Computed values

1. NbW4CrN6 in P-6m2, spins alternating (0001) planes: r2SCAN density of states N(E) averaged over approximately EF ± 0.4 eV 0.446 states/eV per atom, largest atomic spin magnetic moment 3.077 μB
2. orthorhombic GaNb₃C in Cmcm, no. 63, titanium substitutional on niobium (14-fold site), 1 of 18 replaced: HSE06 density of states N(E) averaged over approximately EF ± 0.4 eV 0.350 states/eV per atom
3. tetragonal PdRhTiGe in I-4m2, no. 119: r2SCAN unscreened Drude plasma frequency ħω_p 3.03 eV, minimum principal-axis bare plasma energy ħω_p,min 2.93 eV, energy of the lowest-lying plasmon 14.01 eV, solar-weighted absorptance of an optically thick sample 46 %, fraction of daylight transmitted by a 10-nm-thick film 18 %, width of the hyperbolic frequency range 0.00 eV
4. CrMnBeAl in F-43m: r2SCAN mean atomic volume 12 Å3/atom
5. Sc2GaSi in Amm2: r2SCAN elastic modulus c44 56.8 GPa, elastic modulus c55 51.9 GPa, elastic modulus c66 99.9 GPa
6. Sc3Ni4Si4 in Immm: r2SCAN mean atomic volume 14 Å3/atom
7. monoclinic C₁₄H₁₈Br₄GeN₂ in C2/m, no. 12: HSE06 calculated VBM–CBM gap 2.9 eV
8. triclinic Fe₂V₁₃ in P-1, no. 2: r2SCAN distance between the nearest vanadium and iron atoms 2.50 Å, closest V–V contact distance 2.52 Å
9. F-43m CdTe(111)B covered by Fm-3m HfO₂(111): r²SCAN+rVV10 work of separation (WoS) 0.407 J/m2, minimum atom–atom distance between film and substrate 2.23 Å, interface dipole Δ -0.608 eV
10. hexagonal MnSr₃N₃ in P6₃/m, no. 176, ε_biax = +0.5% in the (0001) plane: PBEsol mean atomic volume 19 Å3/atom
11. hexagonal MnO in P6₃/mmc, no. 194: r²SCAN+U mean atomic volume 13 Å3/atom; vs experiment: MnO (Fm-3m): volume = 10.97 Å³/atom (diffraction)
12. orthorhombic RhB in Pnma, no. 62: r2SCAN free-carrier plasma frequency 1.20 eV, Fermi-surface rms average of vF 2.40 ×10⁵ m/s, product of electrical resistivity ρ and carrier mean free path λ 88.5 ×10⁻¹⁶ Ω m², lowest free-carrier plasma energy 1.13 eV, ωp,max 1.32 eV, ρλ along the most favorable axis 87.6 ×10⁻¹⁶ Ω m²